DFT results

| crystal | symmetry | system | theory | mean atomic volume [Å³/atom] | lab value |
|---|---|---|---|---|---|
| brannerite-type MnV2O6 | C2/m, no. 12 | - | r2SCAN+U | 11 | volume 11.39 Å³/atom (diffraction) |
| ZrTiAs2 | P63mc | - | r2SCAN | 19 | - |
| ZrSiC2 | R3m, no. 160 | +0.75% uniaxial deformation along [0001] | PBEsol | 13 | - |
| BaPtP | P-6m2 | - | r2SCAN | 24 | - |
| TlLu2SCl5 | P-1, no. 2 | - | PBE | 30 | - |
| Ni6Ge6H | Cm, no. 8 | NM calculation | r2SCAN | 13 | - |
| CdAs2O6 | P-31m, no. 162 | - | r2SCAN | 11 | volume 10.91 Å³/atom (293 K, diffraction) |
| C | Fd-3m, no. 227 | P = 9 GPa | PBEsol | 6 | C (Fd-3m) at ambient pressure: volume 5.67 Å³/atom (303 K, diffraction) |
| 2H-SiC | - | biaxially strained by -0.8% in the (0001) plane | PBE+D3(BJ) | 10 | unstrained SiC (P63mc): volume 10.34 Å³/atom (diffraction) |
| D022 VAl3 | - | -1.6% uniaxial deformation along [110] | r2SCAN | 14 | - |
| P4S10 | R3, no. 146 | - | r2SCAN+D4 | 30 | - |
| CrSeCl | Pmmn, no. 59 | - | r2SCAN+rVV10 | 21 | - |
| RuPtAgTa | F-43m | - | PET-OMAD-S (machine-learned potential) | 15 | - |
| Ag2AlCrO4 | P-3m1, no. 164 | - | r2SCAN+U | 11 | - |
| tetragonal TiH2 | - | - | PBEsol | 7 | volume 7.25 Å³/atom (diffraction) |
| Lu3RhAg2Al3 | P-62m | - | r2SCAN | 20 | - |